Computed values

## rhombohedral TiHf4Sc3N8 in R-3m
DFT-r2SCAN results
R(450 nm): 7 %
R(550 nm): 72 %
R(633 nm): 86 %
R(650 nm): 87 %

## rhombohedral Y8CSe3S4 in R-3m
DFT-r2SCAN results
free-carrier plasma frequency: 3.27 eV
Fermi velocity vF (rms): 4.66 ×10⁵ m/s
figure of merit ρ0λ: 23.7 ×10⁻¹⁶ Ω m²
minimum plasma frequency: 3.26 eV
ħω_p (max): 3.27 eV
ρλ along the most favorable axis: 23.5 ×10⁻¹⁶ Ω m²

## BaAuZn3 in I4mm
DFT-r2SCAN results
Ba 5d contribution to N(EF) in states per eV per Ba atom: 0.94
Au 5d contribution to N(EF) in states per eV per Au atom: 0.048
Zn 3d contribution to N(EF) in states per eV per Zn atom: 0.005

## tetragonal RuLi2F6 in P42/mnm
DFT-r2SCAN results
EFG Vzz (Li): -0.067 ×10²¹ V/m²
asymmetry parameter of the electric field gradient at Li: 0.15
Li quadrupolar coupling constant CQ (absolute value): 0.064 MHz
highest nuclear quadrupole resonance frequency of lithium: 0.032 MHz
EFG Vzz (Ru): 22.5 ×10²¹ V/m²
asymmetry parameter of the electric field gradient at Ru: 0.13

## monoclinic trifluorophenylboronic acid (C6H4BF3O2) in P21/c
r²SCAN+rVV10 results
EFG Vzz (B): 2.90 ×10²¹ V/m²
asymmetry parameter of the electric field gradient at B: 0.27
B quadrupolar coupling constant CQ (absolute value): 2.84 MHz
highest nuclear quadrupole resonance frequency of boron: 1.44 MHz

## HfH2 on 4H-SiC(000-1)
DFT-r2SCAN results
specific interfacial energy: 2.04 J m-2

## cubic krypton (Kr) in Pm-3n
SevenNet-l3i5+D3(BJ) (machine-learned potential) results
lowest Γ-point phonon frequency excluding acoustic modes (imaginary reported as negative): 14.47 cm-1

## Rb2TlNi2F7 in I4/mmm
r²SCAN+U results
effective mass of electrons: 2.80 m₀

## cubic RuHf in Fd-3m
DFT-r2SCAN results
E_f: -0.12 eV/atom
experimental value: RuHf (Pm-3m): formation enthalpy = -183.6 kJ/mol (calorimetry)

## cubic barium stannate, Ba_{i} migration, ion charge: 2, path: the easiest that leads in all three directions
r²SCAN on a learned potential's paths results
3D migration barrier: 1.77 eV

## tetragonal Ba5TlI4 in I4/m
r²SCAN+rVV10 results
mean interband ε″ (800–2500 nm): 13

## Bi2Se3 in P21/m, at 300 K
r²SCAN+rVV10 results
phonon frequency below which 50% of the heat is carried for a grain size of 100 nm: 26 cm-1
phonon frequency below which 90% of the heat is carried for a grain size of 100 nm: 91 cm-1

## tetragonal ordered Hg0.5Cd0.25Zn0.25S in I-42m
DFT-r2SCAN results
bulk modulus K: 64 GPa

## hexagonal GaScS2 in P63/mmc
DFT-r2SCAN results
modulus of rigidity: 30.9 GPa
Young's modulus (Y): 77.1 GPa
Poisson ratio (ν): 0.25
mass density: 3.53 g cm⁻³
modulus of hydrostatic compression: 51.1 GPa
universal anisotropic index: 0.14

## orthorhombic IrGe in Pnma
DFT-r2SCAN results
density of states at the Fermi energy including spin-orbit interaction: 0.52 per eV per atom

## diamond-cubic germanium, lithium in an interstitial position
DFT-HSE06 results
net spin magnetic moment ms at defect charge +1: 0 μ_B

## amorphous Ge50Si11S39
r²SCAN+rVV10 results
remark: a learned potential made the glass
ρ: 3.57 g cm⁻³

## tetragonal Ir3TiCa2Ge4 in P-4m2
DFT-r2SCAN results
germanium 4p occupation number per atom: 3.0
EF-referenced center of mass of the occupied Ge 4p partial DOS: -3.58 eV

## tetragonal Rh6HfSb in P4/mmm, neutral carbon in an interstitial position, 32-atom cell
DFT (LDA) results
DOS near EF (about ±0.4 eV): 0.704 states/eV per atom

## Sr4CuIn3 in Pmm2
DFT-r2SCAN results
interband part of Im ε(ω) at a photon energy of 3 eV: 6.8
interband part of Im ε(ω) at a photon energy of 5 eV: 4.0

## monoclinic ordered HgGeAs0.5P1.5 in C2
DFT-r2SCAN results
average on-site IFC (Hg): 76 N/m
average on-site IFC (Ge): 188 N/m
average on-site IFC (As): 161 N/m
average on-site IFC (P): 167 N/m

## trigonal HgAcO6I in P312, +1% biaxial strain in the (10-10) plane
DFT-HSE06 results
theoretical Eg^dir: 3.131 eV

## Cr2GeO5 in P21/c
r²SCAN+U results
average volume per atom: 10.6 A^3/atom

## Cu2ZnSiSe4 in Pmn21
DFT-r2SCAN results
mass-specific isochoric heat capacity at 298 K: 0.346 kJ/(kg K)

## orthorhombic MoSi2C3 in Cmc21
DFT-PBEsol results
DOS near EF (about ±0.4 eV): 0.406 states/eV per atom

## orthorhombic Sc4PN2 in Cmcm
DFT-r2SCAN results
remark: metallic, and in good metals electrons carry most of the heat
K/μ: 1.46
speed of sound (longitudinal): 8.40 km s⁻¹
speed of sound (transverse waves): 5.03 km s⁻¹
mean sound speed: 5.56 km s⁻¹
θD: 679 K
minimum lattice thermal conductivity: 1.7 W/(m K)

## MoRu3 in P-6m2
DFT-r2SCAN results
optical dielectric constant (real part, 633 nm): -4.8
imaginary part of the relative permittivity at 633 nm: 45

## orthorhombic PdFe5 in Cmmm
DFT-r2SCAN results
log-log slope of magnetic moment versus volume: 0.45
modulus of hydrostatic compression: 174 GPa

## Ti2Cr4C3As3 in C2/c
DFT-r2SCAN results
magnetization M: 0.00 μB/atom

## trigonal ZnAgLaAs2 in P3m1
DFT-HSE06 results
κph(300 K) along a from HSE06 Boltzmann transport calculations: 2.26 W/(m K)
BTE-calculated LTC along the b axis at 300 K using HSE06: 2.26 W/(m K)
c-axis lattice thermal conductivity at 300 K from the Boltzmann transport equation with HSE06: 1.18 W/(m K)
phonon MFP at 50% of cumulative κL at 300 K from the HSE06 Boltzmann transport equation: 21.1 nm
mean phonon thermal conductivity κph at 300 K for isotopically pure material (Boltzmann transport, HSE06): 1.90 W/(m K)
4ph share of the total scattering rate of heat-carrying phonons at 300 K (HSE06 phonon BTE): 12.1 %

## trigonal SnAl3RbAs4 in P3m1
r²SCAN+rVV10 results
mass density: 4.13 g cm⁻³
formation energy with respect to competing phases: 34 meV per atom
cohesive energy of the solid: 3.62 eV/atom

## monoclinic C18H8N4O2 in C2/m
r²SCAN+D3(BJ) results
shortest H nearest-neighbour distance: 1.082 angstrom
maximum distance from H to its first-shell neighbors: 1.085 angstrom